Simulation summary

According to DD-RSH-CAM with spin-orbit coupling, Ag₂BaTe₂ (P3̄m1) has a calculated bandgap of 1.87 eV.
According to DFT (PBEsol), Mo₂NbTa (P2/m) has a density of states N(E) averaged over approximately E_F ± 0.2 eV of 0.642 states/eV per atom, a mean magnitude of the group velocity on the Fermi surface of 6.198 10⁵ m/s, a Hill shear modulus of 79.87 GPa, an isotropic Young's modulus in the Voigt–Reuss–Hill (VRH) scheme of 215.4 GPa, a ħω_p (directional average) of 7.796 eV and a directionally averaged resistivity–mean free path product of 6.901 10⁻¹⁶ Ω m².
According to DFT (PBE), Cr2PtZn (P4/mmm) has a mass per unit volume of 10.74 g/cm³, an energy above the convex hull of competing phases of 110 meV per atom, an E_coh of 3.89 eV atom⁻¹ and an electronic DOS g(E_F) of 0.29 per eV per atom.
At the DFT (r2SCAN) level, K₄P₂Zn (R3̄m) shows a V/N of 34.1 A^3/atom. As measured, K4P2Zn (R-3m) has a volume of 34.53 Å³/atom (diffraction).